the bismuth manganese gold oxide BiMnAuO5 [Pbam, no. 55] was studied in r2SCAN+U, where its largest site-resolved magnetic moment equals 2.52 μ_B, its μ_0M_s equals 0.00 T and its ferromagnetic stabilization energy relative to the lowest competing magnetic order equals -1 meV per magnetic atom.
Within r2SCAN+U, calcite-type FeBO3 is found to have a largest site-resolved magnetic moment of 4.05 μ_B, a μ_0M_s of 0.00 T and a ferromagnetic stabilization energy relative to the lowest competing magnetic order of -111 meV per magnetic atom. In experiments on FeBO3 (R-3c), the ordered moment is 4.7 μB (for Fe, at 77 K) and the saturation magnetisation is 0.0115 T (300 K, weak net magnetisation of antiferromagnet).
Within optB88-vdW, the manganese tin iodide MnSn2I6 [P-31m, no. 162] (remark: the magnetic order is undecided) is found to have a largest site-resolved magnetic moment of 4.44 μ_B, a μ_0M_s of 0.17 T and a ferromagnetic stabilization energy relative to the lowest competing magnetic order of -3 meV per magnetic atom.
Within r2SCAN+U, the yttrium manganese iron oxide Y2MnFeO6 [P2_1/c, no. 14] is found to have a largest site-resolved magnetic moment of 3.89 μ_B, a μ_0M_s of 0.00 T and a ferromagnetic stabilization energy relative to the lowest competing magnetic order of -80 meV per magnetic atom.
the strontium nickel oxide Sr10Ni5O19 [C2/m, no. 12] was studied in r2SCAN (remark: the magnetic order is undecided), where its largest site-resolved magnetic moment equals 0.74 μ_B, its μ_0M_s equals 0.08 T, its absolute DOS spin polarization at EF equals 56 % and its ferromagnetic stabilization energy relative to the lowest competing magnetic order equals 0.0 meV per magnetic atom.
Co3AsP [Pmm2] was studied in r2SCAN+rVV10, where its largest site-resolved magnetic moment equals 0.96 μ_B, its μ_0M_s equals 0.00 T, its absolute DOS spin polarization at EF equals 0.00 % and its ferromagnetic stabilization energy relative to the lowest competing magnetic order equals -22 meV per magnetic atom.